ilmenite MgTiO3 by PET-MAD, Reuss's bound at 300 K, on a structure that the potential relaxed and DFT didn't => B_0 155 GPa; vs lab value: bulk modulus = 161 GPa (single crystal, high-pressure single-crystal X-ray diffraction)
Rb2ScPu3O12 [C2, No. 5] by r2SCAN => conduction-band effective mass 7.60 m_0
β-AlGaO3/β-Al1.5In0.25Ga0.25O3 heterojunction, strained to β-Ga2O3 (010) by a dielectric-dependent hybrid + spin-orbit coupling => conduction band offset of β-Al1.5In0.25Ga0.25O3 with respect to β-AlGaO3 -0.137 eV, computed band gap E_g of β-AlGaO3 6.116 eV, computed band gap E_g of β-Al1.5In0.25Ga0.25O3 6.176 eV
GdTl3 [Pm-3m, No. 221] by r2SCAN => single-crystal elastic constant C11 72.2 GPa, single-crystal elastic constant C12 44.0 GPa, single-crystal elastic constant C44 23.4 GPa
Ca2Pt7Al12 [P-6, No. 174] by r2SCAN => mean Ca Bader volume 13.6 Å³, mean Pt Bader volume 34.7 Å³, mean Al Bader volume 7.0 Å³
Y3Pd2Ge3 [Cmcm, No. 63] by r2SCAN => ΔH_f -1.03 eV/atom
ZnGa2SnN4 [Pm] by PBEsol (remark: doubtful: the gap is so narrow that the bands may be inverted) => conduction-band effective mass 0.07 m_0
Nb2Co2In [P4/mbm, No. 127] by GAM => near-Fermi-level density of states (DOS, window half-width ≈ 0.2 eV) 0.782 states/eV per atom
Rb2Mg3HgF12 [R-3m] by r2SCAN => modulus of the Hg atomic spin moment with SO coupling 0.55 Bohr magnetons, net spin moment with SOC 1.97 μB per formula unit
Ca2Pt3Cu [R-3m, No. 166], point defect Ca_Pt^0, supercell size: 24 atoms by LDA => near-Fermi-level density of states (DOS, window half-width ≈ 0.4 eV) 0.435 states/eV per atom
β-SiC, vanadium-for-Si substitution, defect formation energy minimized over growth conditions by r²SCAN with HSE06 band edges (remark: further charges may be stable) => formation energy at the VBM for charge state +1 1.20 eV, formation energy at the VBM for charge state 0 2.60 eV, formation energy at the VBM for charge state -1 5.13 eV
Rb11Ag3O5 [R3m, No. 160] by r²SCAN+rVV10 => atomic volume 26.0 Å^3/atom
Tl2PO3 [Pbca] by HSE06 => computed E_g^dir 3.62 eV, computed band gap with SOC 3.32 eV, computed direct band gap with SOC 3.47 eV
matlockite-type BaIF [P4/nmm, No. 129], at 600 kelvin by r²SCAN+rVV10 => κ_L,a 1.2 W/m-K, lattice thermal conductivity κ_l in the b direction 1.2 W/m-K, κ_L,c 0.69 W/m-K
ZnC2H6 [P2_1/c, No. 14] by r²SCAN+rVV10 => ΔH_f -0.06 eV/atom
Ba3SiO5 [I4/mcm], Si 2p3/2 core level by HSE06 => electron binding energy with the valence band edge E_v taken as zero 98.80 eV